First-principles data

barium samarium platinum oxide (BaSm2PtO5) (No. 127) by DFT (r2SCAN) => isochoric heat capacity C_V at T = 50 K 48.6 J/(mol K), isochoric heat capacity C_V at T = 100 K 105.3 J/(mol K), isochoric heat capacity C_V at T = 200 K 162.9 J/(mol K), isochoric heat capacity C_V at T = 298 K 189.0 J/(mol K), isochoric heat capacity C_V at T = 600 K 213.3 J/(mol K), isochoric heat capacity C_V at T = 1000 K 220.5 J/(mol K)
cesium potassium cobalt fluoride (Cs2KCoF6) (No. 71) by r²SCAN+U => isochoric heat capacity C_V at T = 50 K 81 J/(mol K), isochoric heat capacity C_V at T = 100 K 147 J/(mol K), isochoric heat capacity C_V at T = 200 K 204 J/(mol K), isochoric heat capacity C_V at T = 298 K 226 J/(mol K), isochoric heat capacity C_V at T = 600 K 243 J/(mol K), isochoric heat capacity C_V at T = 1000 K 247 J/(mol K)
Ce2MnN3 (Immm) by DFT (r2SCAN) => isochoric heat capacity C_V at T = 50 K 19.2 J/(mol K), isochoric heat capacity C_V at T = 100 K 56.4 J/(mol K), isochoric heat capacity C_V at T = 200 K 103.8 J/(mol K), isochoric heat capacity C_V at T = 298 K 123.6 J/(mol K), isochoric heat capacity C_V at T = 600 K 142.2 J/(mol K), isochoric heat capacity C_V at T = 1000 K 147.0 J/(mol K)
NbO2I (No. 62) by r²SCAN+rVV10 => isochoric heat capacity C_V at T = 50 K 21.6 J/(mol K), isochoric heat capacity C_V at T = 100 K 44.4 J/(mol K), isochoric heat capacity C_V at T = 200 K 68.8 J/(mol K), isochoric heat capacity C_V at T = 298 K 80.4 J/(mol K), isochoric heat capacity C_V at T = 600 K 93.6 J/(mol K), isochoric heat capacity C_V at T = 1000 K 97.2 J/(mol K)
KLaP4O12 (P21) by DFT (r2SCAN) => isochoric heat capacity C_V at T = 50 K 61 J/(mol K), isochoric heat capacity C_V at T = 100 K 135 J/(mol K), isochoric heat capacity C_V at T = 200 K 230 J/(mol K), isochoric heat capacity C_V at T = 298 K 290 J/(mol K), isochoric heat capacity C_V at T = 600 K 383 J/(mol K), isochoric heat capacity C_V at T = 1000 K 421 J/(mol K); vs experiment: heat capacity 288.9 J/(mol K) (monoclinic long-chain polyphosphate (type III), 298 K, DSC)
potassium samarium telluride (KSmTe2) (No. 166) by r²SCAN+rVV10 => isochoric heat capacity C_V at T = 50 K 53.2 J/(mol K), isochoric heat capacity C_V at T = 100 K 83.2 J/(mol K), isochoric heat capacity C_V at T = 200 K 95.2 J/(mol K), isochoric heat capacity C_V at T = 298 K 97.6 J/(mol K), isochoric heat capacity C_V at T = 600 K 99.2 J/(mol K), isochoric heat capacity C_V at T = 1000 K 99.6 J/(mol K)
lanthanum yttrium indium oxide (La2YInO6) (No. 14) by DFT (r2SCAN) => isochoric heat capacity C_V at T = 50 K 43 J/(mol K), isochoric heat capacity C_V at T = 100 K 103 J/(mol K), isochoric heat capacity C_V at T = 200 K 177 J/(mol K), isochoric heat capacity C_V at T = 298 K 209 J/(mol K), isochoric heat capacity C_V at T = 600 K 238 J/(mol K), isochoric heat capacity C_V at T = 1000 K 245 J/(mol K)
MoSi2-type PdTi2 by DFT (r2SCAN) => isochoric heat capacity C_V at T = 50 K 18.3 J/(mol K), isochoric heat capacity C_V at T = 100 K 43.2 J/(mol K), isochoric heat capacity C_V at T = 200 K 63.6 J/(mol K), isochoric heat capacity C_V at T = 298 K 69.3 J/(mol K), isochoric heat capacity C_V at T = 600 K 73.5 J/(mol K), isochoric heat capacity C_V at T = 1000 K 74.4 J/(mol K)
manganese palladium phosphide (Mn3Pd20P6) (No. 225) by DFT (r2SCAN) => isochoric heat capacity C_V at T = 50 K 252 J/(mol K), isochoric heat capacity C_V at T = 100 K 476 J/(mol K), isochoric heat capacity C_V at T = 200 K 632 J/(mol K), isochoric heat capacity C_V at T = 298 K 679 J/(mol K), isochoric heat capacity C_V at T = 600 K 710 J/(mol K), isochoric heat capacity C_V at T = 1000 K 719 J/(mol K)
defect chalcopyrite Al2HgSe4 (No. 82) by DFT (r2SCAN) => isochoric heat capacity C_V at T = 50 K 61.6 J/(mol K), isochoric heat capacity C_V at T = 100 K 107.1 J/(mol K), isochoric heat capacity C_V at T = 200 K 147.0 J/(mol K), isochoric heat capacity C_V at T = 298 K 160.3 J/(mol K), isochoric heat capacity C_V at T = 600 K 170.8 J/(mol K), isochoric heat capacity C_V at T = 1000 K 172.9 J/(mol K)
barium lanthanum selenide (Ba2La2Se5) (No. 64) by r²SCAN+rVV10 => isochoric heat capacity C_V at T = 50 K 108.0 J/(mol K), isochoric heat capacity C_V at T = 100 K 180.0 J/(mol K), isochoric heat capacity C_V at T = 200 K 211.5 J/(mol K), isochoric heat capacity C_V at T = 298 K 218.7 J/(mol K), isochoric heat capacity C_V at T = 600 K 223.2 J/(mol K), isochoric heat capacity C_V at T = 1000 K 224.1 J/(mol K)
BaCuScTe2Se (Cmcm) by r²SCAN+rVV10 => isochoric heat capacity C_V at T = 50 K 67.8 J/(mol K), isochoric heat capacity C_V at T = 100 K 115.8 J/(mol K), isochoric heat capacity C_V at T = 200 K 139.8 J/(mol K), isochoric heat capacity C_V at T = 298 K 145.2 J/(mol K), isochoric heat capacity C_V at T = 600 K 148.2 J/(mol K), isochoric heat capacity C_V at T = 1000 K 149.4 J/(mol K)